DFT results

We ran HSE06 + SOC on holes in YBi2O4Cl [P4/mmm] and found that its thermoelectric power at 900 K and a carrier density of 1e+18 cm⁻³ is 723 μV/K, its thermoelectric power at 900 K and a carrier density of 1e+19 cm⁻³ is 525 μV/K, its thermoelectric power at 900 K and a carrier density of 1e+20 cm⁻³ is 330 μV/K and its thermoelectric power at 900 K and a carrier density of 1e+21 cm⁻³ is 156 μV/K. We ran r2SCAN meta-GGA on CdMgSe7Zn5 [R3m] and found that its E_f is -0.91 eV atom⁻¹. We ran r2SCAN+rVV10 on La4SSb2Te [Imma] and found that its E_f is -1.81 eV atom⁻¹. When Bi2HfMgNi2 [I-42d] is calculated with r2SCAN meta-GGA, the principal component of the electric field gradient at the bismuth site is -13.8 ×10²¹ V/m², the quadrupole asymmetry parameter for bismuth is 0.66, the absolute value of eQV_zz/h at the bismuth nucleus is 141 MHz and the highest Bi NQR frequency is 22.6 MHz. When B3NaSi [Pnma] (carriers: electrons) is calculated with full matrix elements in PBEsol, on HSE06's bands, the electron mobility calculated with full electron–phonon matrix elements is 94 cm²/Vs. When AgNi2O6Te [P1] is calculated with r2SCAN+U, the ∂Eg/∂p is -7.3 meV/GPa, the calculated band gap volume deformation potential is 1.10 eV, the calculated volume deformation potential of the minimum direct band gap is 1.65 eV, the d ln μ/d ln V of the magnetic moment μ is 0.13 and the bulk modulus (K) is 151 GPa. We ran r2SCAN meta-GGA on wolframite-type O4WZn (temperature: 300 K) and found that its κL is 4.4 W m-1 K-1, its phonon thermal conductivity of the isotopically pure crystal is 4.4 W m-1 K-1, its lattice thermal conductivity κL for 100 nm grains is 3.5 W m-1 K-1, its phonon thermal diffusivity Dph is 1.5 mm²/s, its CV is 2.83 MJ/(m³ K) and its heat-capacity-weighted phonon–phonon linewidth in per cent of frequency is 2.5. In the lab, it shows a thermal conductivity of 3.17 W/(m K) (along b, 300 K, steady-state longitudinal heat flow). We ran r2SCAN+U on CaFe4O16P4 [P1] and found that its average volume per atom is 15.3 Å^3/atom. When Al2P4Sr3 [C2/c] is calculated with r2SCAN meta-GGA, the electron Fröhlich coupling constant is 1.29, the electron-polaron binding energy Eb is 43 meV, the electron polaron effective mass is 0.94 mₑ, the Frohlich coupling strength for holes is 1.05, the polaron binding energy Ep (holes) is 36 meV and the m* (hole polaron) is 0.56 mₑ. When YSe (100) deposited on V3B4 (110) is calculated with r2SCAN+rVV10, the interfacial work of separation is 2.33 J/m2, the shortest interatomic distance across the interface is 2.41 Å and the contact potential difference V_CPD is -2.17 eV. We ran HSE06 + SOC on mobile holes (h⁺) in sodalite-type Al6O12SSr4 (remark: The holes are so heavy that they may hop rather than move in bands, which the calculation assumes) and found that its thermoelectric power at room temperature and a carrier density of 1e+18 cm⁻³ is 802 μV/K, its thermoelectric power at room temperature and a carrier density of 1e+19 cm⁻³ is 603 μV/K, its thermoelectric power at room temperature and a carrier density of 1e+20 cm⁻³ is 404 μV/K and its thermoelectric power at room temperature and a carrier density of 1e+21 cm⁻³ is 200 μV/K. We ran r2SCAN meta-GGA on Ta3NiRu2 [Cmmm] and found that its wavelength of the reflectance dip is 500 nm and its R_min at the reflectivity dip is 51 %. We ran r2SCAN meta-GGA on a self-trapped electron in SrCaNF [R3m] (remark: no self-trapped carrier was found) and found that its stabilisation energy of the self-trapped state is 0.00 eV. We ran r2SCAN meta-GGA on AuIrSn2 [P-3m1] and found that its ρλ figure of merit along the worst transport axis is 23.3 ×10⁻¹⁶ Ω m². We ran r2SCAN meta-GGA on CaPd2Y [P4/mmm] and found that its principal component of the electric field gradient at the calcium site is -0.40 ×10²¹ V/m², its quadrupole asymmetry parameter for calcium is 0.00, its absolute value of eQV_zz/h at the calcium nucleus is 0.393 MHz, its highest Ca NQR frequency is 0.084 MHz, its principal component of the electric field gradient at the yttrium site is 1.65 ×10²¹ V/m² and its quadrupole asymmetry parameter for yttrium is 0.00. When the Li2PdSb (110) surface [F-43m] is calculated with r2SCAN+rVV10, the workfunction is 4.18 eV. We ran r2SCAN meta-GGA on Ga3Pd2Zr2 [C2/m] and found that its average volume per atom is 17.0 Å^3/atom. When ZrSi (010) deposited on Cu (100) is calculated with r2SCAN+rVV10, the interfacial work of separation is 2.98 J/m2, the shortest interatomic distance across the interface is 2.21 Å and the contact potential difference V_CPD is -0.0354 eV. We ran r2SCAN meta-GGA on AlAs2O7Rb [P-1] and found that its ε(0) is 8.0. When the 119Sn Mössbauer spectrum of Mn2O12P3Sn [R-3c] is calculated with r2SCAN meta-GGA, the tin isomer shift referenced to SnO2 or CaSnO3 is 0.03 mm/s, the QS(Sn) is 0.72 mm/s, the principal component of the electric field gradient at the tin site is -7.75 ×10²¹ V/m² and the quadrupole asymmetry parameter for tin is 0.87. When AgCl4KRb2 [Cmcm] is calculated with r2SCAN+rVV10, the average volume per atom is 31.5 Å^3/atom. When Pd4Si5V [P3m1] is calculated with r2SCAN meta-GGA, the average volume per atom is 16.0 Å^3/atom. We ran r2SCAN+rVV10 on BrClIK3 [P21/m] and found that its principal component of the electric field gradient at the iodine site is 1.66 ×10²¹ V/m², its quadrupole asymmetry parameter for iodine is 0.05, its absolute value of eQV_zz/h at the iodine nucleus is 27.7 MHz, its highest I NQR frequency is 8.29 MHz, its principal component of the electric field gradient at the bromine site is 1.72 ×10²¹ V/m² and its quadrupole asymmetry parameter for bromine is 0.83. When CsMnS3 [P-1] is calculated with r2SCAN+rVV10, the mean phonon frequency is 183 cm-1, the ΘD from the first moment of the phonon DOS is 351 K, the largest frequency gap in the phonon band structure is 63 cm-1, the ZPE is 34.0 meV/atom and the mass-specific isochoric heat capacity at 298 K is 0.403 J/(g K).